crystal; symmetry; case; theory; remark; result; observed
Ta3InC2; P63/mmc; -; r2SCAN; -; formation energy from the elements -0.57 eV per atom; -
C-type yttria; -; Pt at an interstitial site (Ptᵢ); HSE06; further charges may be stable; "ZPL position for electron capture by a center of charge +3 4.19 eV; structural relaxation energy after a defect of charge +3 captures an electron 1.47 eV; mean phonon energy of the q → q − 1 electron-capture transition with q = +3 58 meV; classical barrier for electron capture by multiphonon emission at a center of charge +3 1.26 eV; peak photon energy emitted if electron capture by the +3 charge state is radiative 2.72 eV; PL band width W(300 K) for electron capture by the +3 state 0.76 eV"; -
orthorhombic SnPtSe; Pca2₁; positive charge carriers (holes); r2SCAN + SOC; The undoped crystal's own electrons and holes change the coefficient by 10 μV/K or more up to 10¹⁹ per cm³ at 600 K and up to 10²⁰ at 900 K, and the second set's often at heavier doping and lower temperature too. Those values, of which some even have their sign reversed, hang on the gap, and on giving electrons and holes the same relaxation time. r2SCAN usually makes a gap too narrow. HSE06 gives these bands a gap of 0.67 eV; "absolute Seebeck coefficient S(T = 300 K) at doping level N = 1e+18 cm⁻³ 551 μV K⁻¹; absolute Seebeck coefficient S(T = 300 K) at doping level N = 1e+19 cm⁻³ 358 μV K⁻¹; absolute Seebeck coefficient S(T = 300 K) at doping level N = 1e+20 cm⁻³ 189 μV K⁻¹; absolute Seebeck coefficient S(T = 300 K) at doping level N = 1e+21 cm⁻³ 64 μV K⁻¹"; -
tetragonal ZnMgAu₂; P4/mmm; at the lattice parameters of Au₂AgZn; LAK; -; DOS within ~0.2 eV of EF 0.241 states/eV per atom; -
B1 aluminum nitride; -; Al self-interstitial (Alᵢ), in the growth regime where the defect forms most readily; r2SCAN with HSE06 band edges; further charges may be stable; defect formation energy with EF halfway between the VBM and CBM 11.99 eV; -
orthorhombic KAl₂(PO₄)₂(OH)·4H₂O; Pba2; -; r2SCAN+rVV10; -; "average second-order on-site IFC of K atoms 45 N/m; average second-order on-site IFC of Al atoms 349 N/m; average second-order on-site IFC of H atoms 256 N/m; average second-order on-site IFC of P atoms 1058 N/m; average second-order on-site IFC of O atoms 442 N/m"; -
monoclinic Al₄SeS₃; Cm; at the lattice parameters of Ga₄SeS₃; rVV10; -; minimum optical phonon frequency ω_min at the Γ point (imaginary modes negative) 79.02 cm⁻¹; -
RuAl(110) on top of CdF₂(111); -; -; r2SCAN+rVV10; this method failed its lab check; "work of interfacial separation per unit area 0.97 J/m²; work of adhesion (lesser of the work of separation and twice the metal surface energy) 0.97 J/m²; wetting angle θ 130 degrees"; -
triclinic C₁₅H₁₅NO₅; P-1; -; r2SCAN+rVV10; -; "C 2p orbital occupancy per atom 2.7; C 2p-band center vs. VBM (occupied states) -5.16 eV; H 1s orbital occupancy per atom 0.6; H 1s-band center vs. VBM (occupied states) -6.15 eV; O 2p orbital occupancy per atom 4.7; O 2p-band center vs. VBM (occupied states) -3.85 eV"; -
tetragonal TiZrN₂; P4/mmm; -; r2SCAN; -; "Drude plasma frequency in the a direction 7.7 eV; plasma energy along the c axis 7.7 eV"; -
trigonal Bi₂Mg₂Ca(0001) surface; P-3m1; outermost layer a half layer of Ca, subsurface Bi; r2SCAN+rVV10; -; calculated Eg(surface) 0.73 eV; -
orthorhombic scandium tungstate; -; positive charge carriers (holes); r2SCAN + SOC; The holes are so heavy that they may hop rather than move in bands, which the calculation assumes; "peak relaxation-time-normalized power factor at 300 K 5.4 ×10¹⁰ W/(m K² s); peak relaxation-time-normalized power factor at 600 K 6.4 ×10¹⁰ W/(m K² s); peak relaxation-time-normalized power factor at 900 K 6.8 ×10¹⁰ W/(m K² s)"; -
C16H16CaO5S; Cmc21; -; r2SCAN+rVV10; -; "effective mass of electrons along the crystallographic a axis 9.1 mₑ; electron effective mass along b 18 mₑ; c-axis electron effective mass 23 mₑ"; -
orthorhombic AuPd₂As; Cmcm; -; r2SCAN; -; "Pd 4d PDOS at EF (states/eV/Pd atom) 0.20; Au 5d PDOS at EF (states/eV/Au atom) 0.062; As 4s PDOS at EF (states/eV/As atom) 0.056; As 4p PDOS at EF (states/eV/As atom) 0.34"; -
FeB-type titanium monoboride; -; -; PET-OMat-S (machine-learned potential); -; V/N 10.7 Å3/atom; volume = 10.67 Å³/atom (diffraction)
rhombohedral Sn₃WP₆O₂₄; R3; at T = 300 K; r2SCAN; -; upper cut-off frequency enclosing 50% of the integrated spectral thermal conductivity κ(ω) for 100 nm grains 64 cm⁻¹; -
Ni5ZnSe; P4/mmm; -; r2SCAN; -; "lightness in the CIE L*a*b* color space 85; CIELAB red-green coordinate a* -2; CIE b* 9; CIELAB chroma C* 9"; -
tetragonal Ge₂NbMo₂Te₅; I-42m; -; HSE06; -; calculated smallest direct band-gap energy Eg,dir 1.23 eV; -
monoclinic MgCu₂SiTe₃S; Cm; Co dopant on a Mg site (Co_Mg); r2SCAN+rVV10 with HSE06 band edges; -; "unpaired electron number in the q = 0 state 3; unpaired electron number in the q = -1 state 2"; -
SrCu2Bi2; P21/m; -; r2SCAN+rVV10; -; "minimum copper–bismuth bond distance d_min 2.63 angstrom; minimum strontium–copper bond distance d_min 3.20 angstrom"; -
rhombohedral In₂MgY₄; R-3m; -; r2SCAN; -; paramagnetic Curie–Weiss temperature 187 K; -
triclinic Cu₂Pt₈Rh₃; P-1; -; r2SCAN; -; "ħω_p 3.51 eV; root-mean-square Fermi velocity 2.21 ×10⁵ m/s; interconnect figure of merit ρλ 9.92 ×10⁻¹⁶ Ω m²; plasma frequency along the direction where it is lowest 3.16 eV; plasma frequency along the direction where it is highest 3.81 eV; ρ0λ along the best axis 8.79 ×10⁻¹⁶ Ω m²"; -
NaInF4; P31; -; r2SCAN; -; "average QTAIM atomic volume of Na 8.7 Å3; average QTAIM atomic volume of In 10.8 Å3; average QTAIM atomic volume of F 14.7 Å3"; -
monoclinic Bi₁₀O₂₄Se₃; C2; electron carriers; HSE06 + SOC; -; "absolute Seebeck coefficient S(T = 600 K) at doping level N = 1e+18 cm⁻³ -601 μV K⁻¹; absolute Seebeck coefficient S(T = 600 K) at doping level N = 1e+19 cm⁻³ -403 μV K⁻¹; absolute Seebeck coefficient S(T = 600 K) at doping level N = 1e+20 cm⁻³ -209 μV K⁻¹; absolute Seebeck coefficient S(T = 600 K) at doping level N = 1e+21 cm⁻³ -45 μV K⁻¹"; -
monoclinic U₂Sr₄O₉; P2₁/c; -; r2SCAN+U; -; "ρ 6.70 g/cm³; E_hull (compound itself excluded from the hull) -44 meV per atom"; -
monoclinic KDyC₂O₆; C2/c; -; r2SCAN; -; V/N 12.9 Å3/atom; -
Ir2CuAl4; R-3m; (0001) surface, 13.3 Å film; HSE06; -; calculated energy band gap 0.00 eV; -
cubic V₄SnTe₈; F-43m; -; r2SCAN+rVV10; -; formation energy from the elements -0.47 eV per atom; -
tetragonal ZnBeSi₂P₄; I-4; at T = 600 K; r2SCAN; -; "phonon thermal conductivity (κph) 17 W m⁻¹ K⁻¹; isotope-pure lattice thermal conductivity (LTC) 18 W m⁻¹ K⁻¹; lattice thermal conductivity κL for 100 nm grains 7.0 W m⁻¹ K⁻¹; phonon thermal diffusivity 7.8 mm²/s; constant-volume heat capacity 2.19 MJ/(m³ K); anharmonic linewidth/frequency (heat-capacity-weighted, %) 0.97"; -
A15 RhCr₃; -; Cu dopant on a Rh site (Cu_Rh), 1 out of 8; r2SCAN-L; -; DOS within ~0.4 eV of EF 1.384 states/eV per atom; -
monoclinic In₂CuBa₆N; C2/m; -; r2SCAN; -; "In 5p orbital occupancy per atom 3.1; indium 5p band centre (filled states only, Fermi level at zero) -0.57 eV; N 2p orbital occupancy per atom 4.7; nitrogen 2p band centre (filled states only, Fermi level at zero) -1.96 eV"; -
YCu5S4; P21/c; -; r2SCAN+rVV10; -; "ρ 5.36 g/cm³; E_hull (compound itself excluded from the hull) 49 meV per atom; cohesive energy per atom 4.47 eV per atom"; -